Computed values

r2SCAN+rVV10 predicts that tetragonal ZrO2 (101) deposited on CaSO4 (100) has a work of separation of 1.04 J/m², a shortest distance across of 2.15 Å and an interface dipole of -0.24 eV.

PBEsol with spin–orbit coupling predicts that Nb2CTeS [P3m1] has a highest phonon energy of 77 meV.

DFT-r2SCAN predicts that CaN [No. 12] has an electron density of states mass of 2.4 m_e, an effective density of conduction states at 300 K of 9.1e+19 per cm³, a distance to the next conduction band of its spin of 0.37 eV, a hole mass of 1.7 m_e, a hole density of states mass of 2.4 m_e and an effective density of valence states at 300 K of 9.6e+19 per cm³.

DFT-r2SCAN gives lithium metaplumbate (Li2PbO3) [No. 15] an electron Frohlich coupling of 2.11, an electron polaron binding of 124 meV, an electron polaron mass of 0.61 m_e and a mean longitudinal polar phonon of 57 meV.

DFT-r2SCAN gives Y2CuO4 [No. 64] a highest mode slope of 3.8 cm-1/GPa, a highest mode Gruneisen parameter of 0.85, a least Gruneisen parameter of modes from 50 cm-1 of -2.33 and a bulk modulus of 142 GPa.

DFT-HSE06 gives B in place of Si at the interface of SiO2 on Si(001), abrupt model (1.69×10¹⁴ per cm²) (remark: includes band bending; an idealized interface; this method failed its lab check) a potential step from the dopant (rise of SiO2's bands against Si's) of 0.40 eV.

DFT-HSE06 gives HfNiGe [F-43m] a calculated band gap of 0.72 eV.

r2SCAN+rVV10 gives Sr3Si2P4 [No. 15] (T = 300 K) a lattice thermal conductivity within one 100 nm grain (a) of 2.4 W/(m K), a lattice thermal conductivity within one 100 nm grain (b) of 1.9 W/(m K) and a lattice thermal conductivity within one 100 nm grain (c) of 2.0 W/(m K).

r2SCAN with spin–orbit coupling predicts that CaY2Te4 [No. 10] (remark: The undoped crystal's own electrons and holes change the coefficient by 10 μV/K or more up to 10¹⁹ per cm³ at 900 K, and the second set's often at heavier doping and lower temperature too. Those values hang on the gap, and on giving electrons and holes the same relaxation time. r2SCAN usually makes a gap too narrow. HSE06 gives these bands a gap of 0.90 eV) has a undoped conductivity over relaxation time (300 K) of 6.6e-06 ×10¹⁸ per Ω m s, a undoped conductivity over relaxation time (600 K) of 0.0087 ×10¹⁸ per Ω m s and a undoped conductivity over relaxation time (900 K) of 0.13 ×10¹⁸ per Ω m s.

r2SCAN+rVV10 predicts that Si3Ge (112) [diamond structure (110)] deposited on GeSb2Te4 (0001) has a work of separation of 0.59 J/m², a shortest distance across of 2.56 Å and an interface dipole of 0.31 eV.

r2SCAN+rVV10 predicts that YPt2 (111) deposited on FeSn2 (110) has a work of separation of 2.92 J/m², a shortest distance across of 2.64 Å and a contact potential of -0.68 eV.

DFT-r2SCAN gives Rb2NiAs2 [No. 63] a net moment of 0.00 μB/atom.

DFT-HSE06 predicts that the O_{i} defect in SrY2Si3O10 [No. 2] (remark: further charges may be stable) has a transition level above valence band (+1/0) of 1.21 eV, a transition level below conduction band (+1/0) of 5.60 eV, a transition level above valence band (0/-2) of 2.92 eV and a transition level below conduction band (0/-2) of 3.90 eV.

DFT-r2SCAN gives SrMg2In2 [No. 129] a calculated band gap of 0.00 eV.

r2SCAN+rVV10 with HSE06 band edges gives the N_{S} defect in KDyS2 [No. 166] an emission width at 300 K (electron capture at charge 0) of 0.50 eV.

In the lab, unstrained InGaP2 (alloy, F-43m) shows a band gap of 1.9 eV (295 K). DSH gives InGaP2 [No. 156] (-2.25% [1-100] uniaxial strain, lateral dimensions fixed) a calculated band gap of 1.60 eV.